First-principles data

When La2RhSi3 [Fmmm] is calculated with DFT (r2SCAN), the 450 nm reflectance is 44 %, the 550 nm reflectance is 48 %, the 633 nm reflectance is 50 % and the 650 nm reflectance is 50 %. We ran PBEsol+DMFT on tetragonal Al₃Ru₂ [I4/mmm, No. 139] (-1% uniaxial strain along [100]) and found that its maximum PM-phase persistent d-shell moment is 0.061 Bohr magnetons, its instantaneous d-shell moment (maximum over sites) is 1.361 Bohr magnetons and its quasiparticle mass enhancement is 1.079. When orthorhombic WNb₂CN₂ [Amm2, No. 38] (+1.5% shear strain between [010] and [001]) is calculated with PET-OMat-S (machine-learned potential), the lowest Γ-point phonon frequency excluding acoustic modes (imaginary reported as negative) is 153.4 cm⁻¹. When SrMnSb2 [P4/nmm] is calculated with DFT-PBEsol (remark: not the ground state), the density of states within about 0.2 eV of the Fermi energy is 0.700 states/eV per atom, the spin polarization around the Fermi energy is -7.93 % and the maximum atom-resolved spin moment is 3.406 Bohr magnetons. Measurements on SrMnSb2 (orthorhombic Pnma) find an ordered moment of 4 μB (single crystal, for Mn, 80 K, single-crystal neutron diffraction). We ran DFT (r2SCAN) on rhombohedral Cu₂SF [R3̄m, No. 166] and found that its avg. Bader charge (Cu) is 0.77 e, its avg. Bader charge (S) is -0.81 e and its avg. Bader charge (F) is -0.74 e. When Si(Ga) in orthorhombic GaTeCl [Pnnm, No. 58] is calculated with hybrid DFT (HSE06), the charge-state transition level (+/0) referenced to the VBM is 2.20 eV, the donor ionization energy (+/0) is 0.83 eV, the acceptor ionization energy (0/-) is 2.41 eV and the charge-state transition level (0/-) under the CBM is 0.62 eV. When trigonal InGeIrO₆ [P3̄1c, No. 163] is calculated with DFT (r2SCAN), the B/G ratio is 2.26, the longitudinal sound velocity is 6.13 km/s, the transverse acoustic velocity is 3.23 km/s, the Debye velocity is 3.62 km/s, the Debye temperature is 482 K and the glass limit of κ_lat is 1.4 W/(m·K). We ran DFT (r2SCAN) on tetragonal BiYTe [P4/nmm, No. 129] and found that its average volume per atom is 30.0 A^3/atom. When 6H-perovskite Ru₂CeBa₃O₉ is calculated with DFT (r2SCAN), the pressure derivative of the band gap is -10.0 meV/GPa, the calculated volumetric deformation potential of the energy gap is 1.26 eV, the calculated volume deformation potential of the minimum direct band gap is 1.05 eV, the d ln μ/d ln V of the magnetic moment μ is 2.27 and the inverse volume compressibility is 126 GPa. We ran DFT (r2SCAN) on tetragonal Ni₅Mg₂GeB₂ [P4/mbm, No. 127] and found that its unscreened Drude plasma energy is 4.22 eV, its minimum unscreened plasma energy over polarizations is 3.36 eV, its lowest plasmon energy is 15.12 eV, its −Re(ε)/Im(ε) at a wavelength of 633 nm is 0.17, its opaque-surface solar absorptance α_sol is 41 % and its fraction of daylight transmitted by a 10-nm-thick film is 30 %. We ran hybrid DFT (HSE06) on Ge on Al's site next to Ge on Al's site in alpha-Al2O3 [R-3c] and found that its metastable charge-state transition level (2+/+) referenced to the VBM is 5.40 eV, its metastable charge-state transition level (2+/+) under the CBM is 2.70 eV, its metastable charge-state transition level (+/0) referenced to the VBM is 4.71 eV, its metastable donor ionization energy (+/0) is 3.39 eV, its metastable acceptor ionization energy (0/-) is 6.49 eV and its metastable charge-state transition level (0/-) under the CBM is 1.62 eV. We ran hybrid DFT (HSE06) on Sr(Ac) in hexagonal AcCl₃ [P6₃/m, No. 176] (remark: further charges may be stable) and found that its charge-state transition level (+/-) referenced to the VBM is 0.68 eV and its charge-state transition level (+/-) under the CBM is 5.69 eV. When triclinic MoLuO₄Cl [P1̄, No. 2] (at 300 K) is calculated with DFT (r2SCAN), the lattice thermal conductivity along the a axis within a single 100 nm grain is 2.0 W/(m·K), the b-axis lattice thermal conductivity of a single 100 nm grain is 2.2 W/(m·K) and the κL ∥ c (within one 100 nm grain) is 2.0 W/(m·K). We ran r²SCAN shifted to the HSE06 gap on CuZn2(AsO4)2 [P-1] and found that its index of refraction at 589 nm for light polarized 22° from the c-axis is 1.76, its refractive index at 589 nm for light polarized at 21° to b is 1.84 and its refractive index for 589 nm light polarised at an angle of 47° to the a-axis is 1.87. When cubic VTlO₃ [Pm3̄m, No. 221] (double counting: following, bands: pbesol, kelvin: 600) is calculated with PBEsol+DMFT at 600 K, the magnetic-ion contribution to the states at the poorer edge of the DMFT gap (0 if there is no gap or a wide band sets it) is 0.00 %. We ran DFT (r2SCAN) on the (111) surface of Mo3Pd2N [P4132] (ending in Pd over Mo3N and, on the other side, ending in 3 Pd over 3 Mo) and found that its mean surface excess energy per unit area is 2.55 J/m² and its directionally averaged mean tensile surface stress f is 3.0 N/m. When tetragonal Mg₃CuO₄ [I4/mmm, No. 139] is calculated with r²SCAN+U, the heat of formation is -2.45 eV atom⁻¹. When monoclinic GaBiTe [Pm, No. 6] (at 300 K) is calculated with r²SCAN+rVV10, the median group velocity vg of the heat carriers in the most thermally resistive direction is 0.78 km/s and the median lifetime of heat-carrying phonons along the direction of lowest thermal conductivity is 53 ps. We ran r²SCAN+U on orthorhombic Pt₃CoO₆ [Cmmm, No. 65] and found that its OH adsorption free energy is 2.00 eV, its η_OER is 0.77 V, its reaction Gibbs energy ΔG of the OH-to-O step is 1.86 eV and its absolute deviation of the OH* → O* reaction free energy from 1.6 eV is 0.26 eV. We ran vdW-DF-cx on Y2Fe2In [Cmmm] (+1.6% biaxial strain in the (010) plane) and found that its density of states within about 0.2 eV of the Fermi energy is 0.915 states/eV per atom. When monoclinic ordered MgSiP₀.₅Sb₀.₅As [C2, No. 5] is calculated with DFT-PBEsol (remark: without LO-TO splitting), the highest Γ-point phonon frequency is 452 cm⁻¹. When ScAuAl [Pnma] is calculated with DFT (r2SCAN), the interband ε2 at 0.5 eV is 47, the interband ε2 at 0.75 eV is 45, the interband ε2 at 1 eV is 29, the interband ε2 at 1.25 eV is 21, the interband ε2 at 1.5 eV is 19 and the interband ε2 at 2 eV is 17. We ran PET-OMat-S (machine-learned potential) on orthorhombic Na₂GeBr₄ [Cmmm, No. 65] and found that its average volume per atom is 31.0 A^3/atom. We ran DFT (r2SCAN) on monoclinic AuLa₃C [P2₁/m, No. 11] and found that its Vzz at the C nucleus is -0.49 ×10²¹ V/m² and its EFG asymmetry parameter η at the C site is 0.60.